{"formula": "EuF2 (CaF2 type, Fm-3m, Z = 4, powder, 303 K, X-ray diffraction)", "source": "lab-measured", "cell volume V": "198.7 Å³, or 16.56 Å³ per atom"}
{"formula": "SiNi (Pnma, 8 atoms per cell, diffraction)", "source": "lab-measured", "cell volume V": "96.73 Å³, or 12.09 Å³ per atom"}